r²SCAN gives PdBe4Cd (F-43m) a net moment of 0.00 μB/atom.

r²SCAN gives WPdAu (Pnma) a net moment of 0.00 μB/atom.

r²SCAN gives Th3Pt3Bi4 (I-43d) a net moment of 0.00 μB/atom.

GGA-PBE predicts that LaAu3 (P6_3/mmc) has a net moment of 0.00 μB/atom.

r²SCAN predicts that Li3Sc(BO3)2 (P312) has a net moment of 0.00 μB/atom.

r²SCAN+U gives SrCoO3 (P63/mmc) (remark: the magnetic order is undecided) a net moment of 0.20 μB/atom. Experimentally, SrCoO3 (Pm-3m) has a net moment of 0.5 μB/atom (on a bulk sample).

r²SCAN+rVV10 predicts that PbF4 (I41/amd) has a net moment of 0.00 μB/atom.

r²SCAN gives LiOsSi (Pnma) a net moment of 0.00 μB/atom.

r²SCAN+rVV10 gives Y2MgRuCl (P4/nmm) (remark: the magnetic order is undecided) a net moment of 0.04 μB/atom.

r²SCAN+rVV10 gives Cs4Br3Cl9 (Pm) a net moment of 0.00 μB/atom.

r²SCAN gives Zr2Pd (I4/mcm) a net moment of 0.00 μB/atom.

GGA-PBE predicts that nickel monoaluminide (P-6m2) (lattice parameters set to TiAl values) has a net moment of 0.00 μB/atom.